| Crystal | Symmetry | Theory | Calculated Eg [eV] | expt. |
|---|---|---|---|---|
| Ag9GaTe2S4 | P213 | HSE06 | 1.05 | - |
| LaPd2P2 | I4/mmm, No. 139 | r²SCAN | 0.00 | - |
| CaZn2N2 | P-3m1, No. 164 | G0W0 with spin-orbit coupling | 1.91 | band gap = 1.98 eV (trigonal, isostructural to CaMg2N2, ceramic, 10 K, photoluminescence) |
| 3C-SiC | - | HSE06 | 2.25 | band gap = 2.36 eV (3C, approximate) |